formula  space group  theory  estimated Ce³⁺ 5d→4f emission energy [eV]
NaGd2Al3Si2O12  I41/acd, no. 142  an estimate of Ce³⁺'s light (r²SCAN+U ΔSCF and a learned potential's force constants, scaled to measurement)  2.37
BaSr2Ca2Si2N6  C2/c, no. 15  an estimate of Ce³⁺'s light (r²SCAN+U ΔSCF and a learned potential's force constants, scaled to measurement)  0.89
La2Al4O9  Pbam  an estimate of Ce³⁺'s light (r²SCAN+U ΔSCF and a learned potential's force constants, scaled to measurement)  2.03
BaMg2GaAlN4  P2/m, no. 10  an estimate of Ce³⁺'s light (PBEsol ΔSCF and a learned potential's force constants, scaled to measurement)  2.32
CaGd2BeAl2Si2O12  I41/acd, no. 142  an estimate of Ce³⁺'s light (r²SCAN+U ΔSCF and a learned potential's force constants, scaled to measurement)  2.11
langasite-type La3Ga5ZrO14  -  an estimate of Ce³⁺'s light (r²SCAN+U ΔSCF and a learned potential's force constants, scaled to measurement)  3.26